Experimental results

C9H10NSe (P-1, 42 atoms per cell, 296 K, diffraction) | measured | conventional cell volume 432.5 Å³, or 10.30 Å³ per atom